The measured first ionization energy of K is 419 kJ/mol. The element Ca has a first ionization energy of 590 kJ/mol. The first ionization energy of the Sc atom is 633 kJ/mol. The first ionization energy of the Ti atom is 659 kJ/mol.